Computed values

Task: estimate the r2SCAN+rVV10 result for Pd(111) on Li2O(111) (antifluorite structure).
Answer: interface spacing 2.31 Å

Task: estimate the r2SCAN+rVV10 result for Ba2 Cl1 P1 (#166).
Answer: principal EFG component V_zz at the Ba site 5.13 ×10²¹ V/m², barium electric field gradient (EFG) asymmetry parameter 0.00, Ba NQCC (absolute value) 29.3 MHz, highest NQR transition frequency for Ba 14.6 MHz, principal EFG component V_zz at the P site 1.39 ×10²¹ V/m² and phosphorus electric field gradient (EFG) asymmetry parameter 0.00

Task: estimate the PET-OMat-S (machine-learned potential) result for Be1 Cu1 Se2 (#122).
Answer: elastic modulus C44 18.76 GPa, Hill-averaged Poisson ratio 0.399, longitudinal sound velocity v_l (polycrystalline) 4.214 km s⁻¹, aggregate shear-wave velocity V_S 1.728 km s⁻¹ and Debye temperature derived from elastic moduli 218.3 K

Task: estimate the r2SCAN+U result for Mg1 Mn5 O8 (#119).
Answer: mean Bader basin volume V_Bader of Mg 5.4 Å3, mean Bader basin volume V_Bader of Mn 8.8 Å3 and mean Bader basin volume V_Bader of O 13.3 Å3

Task: estimate the r²SCAN result for Pt2Au2IrO5 (Pmn21).
Answer: atomic volume 12.6 Å^3/atom

Q: What does r²SCAN give for monoclinic copper difluoride?
A: The E_f is -1.83 eV/atom.
Experiment gives it a formation enthalpy of -542.7 kJ/mol, or -1.875 eV/atom (298 K).

Task: estimate the PET-MAD-S 1.6+D3(BJ) (machine-learned potential) result for Au2BrI (P-421m) (+1% uniaxial strain along [110]).
Answer: wavenumber of the lowest-lying optical phonon at the Brillouin zone centre (negative if imaginary) 21.16 cm-1

Q: What does r2SCAN+rVV10 give for C8H8FNO (Cc)?
A: The energy separation between the two highest valence bands is 0.00 eV.

Task: estimate the HSE06 + spin-orbit coupling result for calcium triphosphide (CaP3) (#2).
Answer: intrinsic conductivity normalised by the relaxation time τ at 300 K 0.0018 ×10¹⁸ per Ω m s, intrinsic conductivity normalised by the relaxation time τ at 600 K 0.12 ×10¹⁸ per Ω m s and intrinsic conductivity normalised by the relaxation time τ at 900 K 0.64 ×10¹⁸ per Ω m s

Task: estimate the r²SCAN result for Al2 Mg1 Ni2 (#127).
Answer: principal EFG component V_zz at the Mg site 2.75 ×10²¹ V/m², magnesium electric field gradient (EFG) asymmetry parameter 0.00, Mg NQCC (absolute value) 13.2 MHz, highest NQR transition frequency for Mg 3.97 MHz, principal EFG component V_zz at the Ni site -2.14 ×10²¹ V/m² and nickel electric field gradient (EFG) asymmetry parameter 0.53

Task: estimate the r2SCAN+rVV10, with independent particles result for HfRu2Ir2Ga2Al (R3m).
Answer: extinction coefficient k of the film at 193 nm 2.27, n_film(193 nm) 2.23 and film thickness required to reach an optical density of 3 at 193 nm 46 nm

Task: estimate the r²SCAN result for In4 Ni15 Si1 (#123).
Answer: mean Bader basin volume V_Bader of Ni 11.8 Å3, mean Bader basin volume V_Bader of In 14.0 Å3 and mean Bader basin volume V_Bader of Si 10.9 Å3

Task: estimate the HSE06 result for C2H8Br3CdN (P21/c).
Answer: computed minimum vertical gap between the valence and conduction bands 4.67 eV and bandgap calculated with spin–orbit coupling (SOC) 4.61 eV

Task: estimate the r²SCAN result for Cs2SnF6 (P-3m1).
Answer: r2SCAN gap without SOC 6.65 eV

Q: What does HSE06 give for beta-mercury(II) sulfide (#216) (uniaxial [111] strain of -2.4%)?
A: The computed direct gap E_g,dir is 0.397 eV, the strain-induced change in total energy is 4.010 meV atom⁻¹ and the σ (uniaxial, tension positive) is -1.779 GPa.
Experiment gives HgS (F-43m) an optical gap of 0.54 eV (film, absorption edge from transmission and reflection).

Q: What does r2SCAN+U give for Fe1 Li5 O8 Si2 (#5)?
A: The net magnetization is 0.00 μB/atom.

Task: estimate the r2SCAN+rVV10 result for C1 La6 S2 Se3 (#12).
Answer: C_abs/V of a small sphere in water (400–700 nm) 15 μm²/μm³ and C_abs/V of a small sphere in water (700–1350 nm) 24 μm²/μm³

Task: estimate the PET-OMat-S (machine-learned potential) result for a neutral Mn vacancy in Mn1 P1 Rb1 (#129) (24-atom cell, chemical potentials of the pure elements).
Answer: defect formation energy 1.21 eV

Q: What does r²SCAN give for Au2 Ni1 Pt1 (#160)?
A: The density of states at the Fermi level with spin-orbit coupling is 0.47 per eV per atom.

Q: What does r²SCAN give for SrYPt4Si4 (P4mm)?
A: The bulk resistivity times mean free path along the axis where the product is largest is 72.3 ×10⁻¹⁶ Ω m².

Q: What does r²SCAN give for ordered Mg1.25Cd0.75C (#215)?
A: The mass per unit volume is 4.893 g/cm^3, the mean NN distance is 2.374 Å, the lattice constant a is 5.561 Å, the average bond length from Mg to its 4 closest atoms is 2.388 Å and the average bond length from Cd to its 4 closest atoms is 2.445 Å.

Q: What does r²SCAN give for the (100) surface of NaInW2O8 (P2/c) (ending in half a plane of Na over O)?
A: The outward displacement of the outermost Na atoms relative to the slab centre is -0.33 Å.

Task: estimate the PBEsol result for Cs1 I2 (#12).
Answer: static ε_r 10.9

Task: estimate the r²SCAN result for Ba1 Ge1 Sr1 (#62).
Answer: E above hull 0.0 meV atom⁻¹, cohesive energy per atom 3.23 eV/atom and mass per unit volume 4.51 g/cm^3